We ran r²SCAN+U on FeCrWO6 (P42nm) and found that its D_calc is 6.77 g/cm3 and its signed distance to the hull of all other phases (positive above) is 5 meV atom⁻¹. We ran r²SCAN+rVV10 on Na2SmTbSe4 (P2/m) (remark: 4f levels left out) and found that its E above hull is 1 meV atom⁻¹ and its D_calc is 5.42 g/cm3. When anti-Th3P4-type La4Sb3 is calculated with r²SCAN+rVV10, the L* is 62, the a* is -2, the b* (CIELAB color) is -8 and the CIELAB chroma is 8. When BiCdS2Cl (Pnma, No. 62) is calculated with HSE06 hybrid DFT, the calculated band gap Eg is 2.82 eV. When BAsO3 (P2_1/c, No. 14) is calculated with r²SCAN+rVV10, the exfoliation energy is 20.3 meV Å⁻², the energy cost per atom of exfoliating a layer is 41 meV atom⁻¹, the single-layer ionization energy (IE) is 7.01 eV, the electron affinity EEA of the free-standing monolayer is 1.88 eV and the monolayer thickness between outermost atomic centers is 3.73 Å. We ran r2SCAN meta-GGA on K3La(AsO4)2 (P2_1, No. 4) and found that its electron mass parallel to the b-axis is 0.51 m₀, its electron effective mass at 32° from the c axis is 0.52 m₀ and its electron effective mass at 32° from the normal to the bc plane is 0.57 m₀. We ran r²SCAN+D3(BJ) on tantalum ditelluride (P-6m2, No. 187) and found that its calculated band gap Eg is 0.00 eV. In the lab, TaTe2 (C2/m) shows a band gap of 0 eV (metallic, no gap). When Li(110) deposited on sinoite-type Si2N2O(110) is calculated with r²SCAN+rVV10 (remark: this method failed its lab check), the work of separation is 2.22 J/m2, the adhesion energy Wad (capped at twice the metal's surface energy) is 1.10 J/m2 and the wetting angle is 0 °. We ran r2SCAN meta-GGA on YZr5O12 (P1, No. 1) and found that its elastic modulus c11 is 384 GPa, its elastic modulus c12 is 108 GPa, its elastic modulus c13 is 128 GPa, its elastic modulus c22 is 293 GPa, its elastic modulus c23 is 147 GPa and its elastic modulus c33 is 360 GPa. When ZnCd3SeTe3 (R3m, No. 160) is calculated with N12, the calculated lowest direct band-gap energy E_dir is 0.235 eV. We ran r2SCAN meta-GGA on a (001) slab of Pd5S2 (C2/c, No. 15) (13.4-Å-thick slab) and found that its density of states within about 0.2 eV of the Fermi energy is 0.437 states/eV per atom. We ran r²SCAN+rVV10 on Rb2TlCdBr6 (P2_1/c, No. 14) and found that its mean energy of the filled cadmium 4d states measured from the Fermi level is -8.29 eV, its 4p-projected electron count per Br site in the occupied bands is 5.6 and its mean energy of the filled bromine 4p states measured from the Fermi level is -2.31 eV.